{"compound": "BaHBr", "space_group": "P4/nmm", "method": "r2SCAN+rVV10, averaged at 300 K", "avg. mh* [m_0]": 1.12}
{"compound": "3R-WS2", "system": "two-dimensional (2D) nanosheet, 3 layers thick", "method": "r2SCAN+rVV10", "cleavage energy [J/m^2]": 0.4}
{"compound": "CoLiSbO4", "space_group": "P2_1/m", "method": "r2SCAN+U", "mean atomic volume [Å³/atom]": 12}
{"compound": "W3Se4Br4", "space_group": "P3m1", "method": "r2SCAN+rVV10", "mean atomic volume [Å³/atom]": 24}
{"compound": "Sn3Te2I2", "space_group": "R-3m", "method": "r2SCAN+rVV10", "density [g/cc]": 5.78, "E_hull (compound itself excluded from the hull) [meV atom⁻¹]": 10, "cohesive energy [eV/atom]": 2.99}
{"compound": "antiperovskite SnLa3C", "method": "BEEF-vdW", "total magnetic moment per atom [μB/atom]": 0.0}
{"compound": "Rh", "space_group": "Fm-3m", "measured": "C44 184 GPa (single crystal), Poisson's ratio 0.27, longitudinal speed of sound 6 km/s (polycrystal), transverse speed of sound 3470 m/s, Debye temperature 480 K (compiled low-temperature limit)", "method": "PBEsol", "C44 [GPa]": 211.9, "Voigt-Reuss-Hill Poisson ratio ν_VRH": 0.254, "polycrystalline longitudinal sound velocity [km/s]": 6.484, "shear sound speed (polycrystalline) [km/s]": 3.724, "elastic-constant Debye temperature TD [K]": 516.8}
{"compound": "Ga2BAs2Sb", "space_group": "I-4m2", "method": "PBEsol", "frequency of the lowest Γ-point optical mode (negative values denote imaginary frequencies) [cm^-1]": 52.90}
{"compound": "wurtzite ZnS", "system": "biaxial ε∥ = -2%, (11-20) plane", "method": "PBEsol", "strain component in the direction normal to (11-20) [%]": 1.977}
{"compound": "GaInSSe", "space_group": "R3m", "system": "two-dimensional (2D) nanosheet, 2 layers thick", "method": "r2SCAN+D3(BJ)", "cleavage energy [J/m^2]": 0.3}
{"compound": "K2NbClF6", "space_group": "Fmm2", "method": "PET-MAD, harmonic (on a structure that the potential relaxed and DFT didn't)", "minimum optical mode frequency at Γ from a machine-learning force field (MLFF, imaginary modes negative) [cm^-1]": 59, "ω_max(Γ) (MLIP, no LO-TO splitting) [cm^-1]": 610, "lowest cell-doubling zone-boundary phonon frequency (MLIP, imaginary modes shown as negative) [cm^-1]": 31, "most negative phonon frequency (MLIP, 0 if no imaginary modes) [cm^-1]": 0, "maximum phonon frequency (machine-learning potential) [cm^-1]": 626, "average vibrational frequency calculated with a machine-learned force field [cm^-1]": 251}
{"compound": "Sb2TeSe2", "space_group": "P2_1/m", "method": "r2SCAN+rVV10", "total magnetic moment per atom [μB/atom]": 0.0}
{"compound": "Hf5S2Se8", "space_group": "P-3m1", "system": "+3% biaxial strain in the (0001) plane, other dimensions held", "measured": "unstrained HfS0.4Se1.6 (alloy, CdI2-type layered hexagonal, P-3m1): band gap 1.35 eV (300 K, optical absorption)", "method": "HSE06@PBE", "calculated electronic band gap [eV]": 1.4}
{"compound": "rock-salt RbH", "space_group": "Fm-3m", "measured": "bulk modulus 10 GPa (powder, high-pressure X-ray diffraction)", "method": "LDA", "bulk modulus B0 [GPa]": 15}
{"compound": "RbLiF2", "space_group": "C2/c", "method": "PBE", "calculated lowest direct bandgap [eV]": 6.21}
{"compound": "B2 NiAl", "space_group": "Pm-3m", "measured": "bulk modulus 158 GPa", "method": "PBEsol", "bulk modulus B0 [GPa]": 174}